Computed values

Formula; Symmetry; System; Method; Remark; Result; expt.
Y2CuGa12; No. 125; -; DFT-r2SCAN; -; "average Bader volume of Y 17.0 Å3; average Bader volume of Cu 14.2 Å3; average Bader volume of Ga 18.9 Å3"; -
Ba2Ru2Ga5; No. 123; -; DFT-r2SCAN; -; "Ba 5d partial density of states at the Fermi level per eV per Ba atom 0.27; Ru 4d partial density of states at the Fermi level per eV per Ru atom 0.28; Ga 4s partial density of states at the Fermi level per eV per Ga atom 0.015; Ga 4p partial density of states at the Fermi level per eV per Ga atom 0.19"; -
ZrTa2N; No. 129; (101) facet, Zr-terminated, with Ta beneath; DFT-r2SCAN; -; surface formation energy 2.65 J/m^2; -
SiAs2Te4; No. 166; -; HSE06 with spin–orbit coupling; -; undoped Seebeck coefficient at 900 K -51 μV/K; -
Ti4AlGe7; No. 119; -; DFT-r2SCAN; -; "imaginary part of the dielectric constant due to interband transitions at 3 eV 22; imaginary part of the dielectric constant due to interband transitions at 5 eV 15"; -
MgUB2O7; No. 57; -; DFT-r2SCAN; -; "average frequency weighted by the Mg partial VDOS 320 1/cm; average frequency weighted by the U partial VDOS 152 1/cm; average frequency weighted by the B partial VDOS 903 1/cm; average frequency weighted by the O partial VDOS 482 1/cm"; -
Cd2TeSe; No. 160; -; r²SCAN+rVV10; -; electron band mass 0.10 m_e; -
CsCuO; Cmcm; -; r²SCAN+rVV10 shifted to the HSE06 gap; -; "calculated onset–gap separation (E_onset − E_gap) 0.02 eV; 589 nm absorption coefficient due to k-conserving transitions 0.00 per μm; ideal solar cell efficiency for a 0.5 μm thick absorber with direct absorption only 18.0 %"; -
Ir2(SO4)3; No. 148; -; DFT-r2SCAN; -; atomic volume 12.6 Å³/atom; -
Cs2Pr2ZrSe6; No. 12; -; r²SCAN+rVV10 shifted to the HSE06 gap; 4f levels left out; "calculated onset–gap separation (E_onset − E_gap) 0.59 eV; lowest photon energy with direct absorption coefficient α_dir ≥ 10 μm⁻¹ 2.98 eV; 589 nm absorption coefficient due to k-conserving transitions 0.00 per μm; ideal solar cell efficiency for a 0.5 μm thick absorber with direct absorption only 5.2 %"; -
La2U2Se9; Pmma; -; r²SCAN+rVV10; -; "modulus of the U atomic spin moment with SO coupling 1.78 μ_B; net spin moment μS from a spin-orbit calculation 3.55 μB per formula unit"; -
Y2Ni2GaAl; No. 6; -; DFT-r2SCAN; -; "Drude plasma energy ħΩ_p 3.88 eV; square root of the mean-square Fermi velocity 3.67 ×10⁵ m/s; ρ0λ product 13.0 ×10⁻¹⁶ Ω m²; minimum unscreened plasma frequency 3.03 eV; largest principal plasma frequency 5.06 eV; resistivity–mean free path product along the best axis 7.93 ×10⁻¹⁶ Ω m²"; -
RhAsSe; No. 198; -; DFT-HSE06; -; calculated Eg 1.50 eV; -
reedmergnerite (NaSi3BO8); -; -; DFT-r2SCAN; -; atomic volume 11.3 Å³/atom; volume = 11.33 Å³/atom (diffraction)
La4AgIn12; No. 229; -; DFT-r2SCAN; -; "electric field gradient (EFG) Vzz at lanthanum nuclei 5.78 ×10²¹ V/m²; EFG asymmetry parameter η at the La site 0.00; magnitude of the La quadrupole coupling constant 28.8 MHz; highest-frequency La NQR line 6.17 MHz; electric field gradient (EFG) Vzz at silver nuclei 0.00 ×10²¹ V/m²"; -
Sr2AgAuO4; No. 12; -; r²SCAN with spin–orbit coupling; -; undoped Seebeck coefficient at 900 K 8 μV/K; -